PBEsol gives InRbAs (#12) a bulk modulus of 25 GPa.
PET-OMat-S+D3(BJ) (machine-learned potential) predicts that VMg₂I₆ (#162) has a bulk modulus of 18 GPa.
Measurements on SnBaO3 (cubic, Pm-3m) find a bulk modulus of 146 GPa (ceramic). AM05 gives SnBaO₃ (#148) a bulk modulus of 95 GPa.
Experimentally, La2O3 (P-3m1) has a bulk modulus of 113 GPa (A-type hexagonal). MS2 predicts that hexagonal La₂O₃ has a bulk modulus of 123 GPa.
r2SCAN+U gives V₄Co₃CaO₁₂ (#1) a bulk modulus of 211 GPa.
r2SCAN predicts that Au₂Mg₅Ba (#71) has a bulk modulus of 43 GPa.
PBEsol predicts that RuV₃N (#221) has a bulk modulus of 274 GPa.
r2SCAN+U predicts that 1T-NiLi₂O₂ has a bulk modulus of 129 GPa.
r2SCAN+rVV10 gives RhCsTe₂ (#194) a bulk modulus of 48 GPa.
r2SCAN+U predicts that Mn₂K₂O₃ (#14) has a bulk modulus of 68 GPa.
r2SCAN+U gives IrRh₂CoO₈ (#10) a bulk modulus of 247 GPa.
r2SCAN gives Al₇Hf₄Sc₉C₁₆ (#160) a bulk modulus of 174 GPa.
As measured, FeBO3 (R-3c) has a bulk modulus of 223.5 GPa (trigonal, 298 K, adiabatic, Hill average of single-crystal stiffnesses, Brillouin scattering). r2SCAN+U predicts that calcite-type FeBO₃ has a bulk modulus of 196 GPa.
MACE-MPA-0 (machine-learned potential) predicts that ordered InP₀.₅Sb₀.₅ (#122) has a bulk modulus of 49 GPa.
PBEsol gives Ti₄CN₂O (#10) a bulk modulus of 272 GPa.
r2SCAN gives GaAuHf₄N₂ (#187) a bulk modulus of 180 GPa.
r2SCAN gives Ag₄ScLa₅ (#123) a bulk modulus of 50 GPa.
r2SCAN gives ScTi3Co4 (P4/mmm) a bulk modulus of 145 GPa.
r2SCAN gives Pd₂MgLaP₂ (#164) a bulk modulus of 96 GPa.
r2SCAN+rVV10 predicts that W₂Tl₆TeO₁₈ (#4) has a bulk modulus of 138 GPa.
Experiment gives AlO2H (Pmn21) a bulk modulus of 162.9 GPa (single crystal, Brillouin scattering). PBE+D3 gives AlO₂H (#31) a bulk modulus of 167 GPa.
PBEsol predicts that SnGa₂In (#225) has a bulk modulus of 52 GPa.
r2SCAN gives Pt₇MnGe₂ (#139) a bulk modulus of 207 GPa.
r2SCAN gives ordered Sc₀.₂₅Ga₀.₇₅N (#8) a bulk modulus of 178 GPa.
r2SCAN predicts that TiPt3Zn2 (P4/mmm) has a bulk modulus of 199 GPa.
r2SCAN predicts that FeZr₅ (#12) has a bulk modulus of 97 GPa.
r2SCAN+rVV10 predicts that Ti6AlSn (P-6m2) has a bulk modulus of 126 GPa.
PET-OMat-S (machine-learned potential) gives AuFe₂MoN (#123) a bulk modulus of 178 GPa.
r2SCAN+rVV10 predicts that Al₂Te₅ (#87) has a bulk modulus of 23 GPa.
MACE-MPA-0 (machine-learned potential) gives RhPtAg (P2/c) (2 + 2 superlattice) a bulk modulus of 171 GPa.
SevenNet-0 (machine-learned potential) predicts that La₃As₂Te (#71) has a bulk modulus of 61 GPa.
r2SCAN predicts that Ta₂Ti₂SrBa₂NaO₁₂ (#166) has a bulk modulus of 181 GPa.